K3PaPu3Se8 (R-3m); HSE06; computed bandgap energy 1.87 eV
Na3OsO4 (P2/c); HSE06; computed bandgap energy 2.78 eV
Ba3Si4P6 (P21/m); HSE06; computed bandgap energy 1.08 eV
ScUZr2N4 (P2/m); r2SCAN; computed bandgap energy 0.00 eV
ThH2Po (Pmmn); r2SCAN; computed bandgap energy 0.74 eV
Cr2Ru3Ir3 (Fmmm); TASK (remark: doubtful); computed bandgap energy 0.00 eV
monoclinic V2O3; GW (G₀W₀@HSE06); computed bandgap energy 2.24 eV [experiment: band gap = 0.75 eV (monoclinic, antiferromagnetic insulator, single crystal, optical conductivity)]
Ba2P (P63/mmc); HSE06; computed bandgap energy 0.00 eV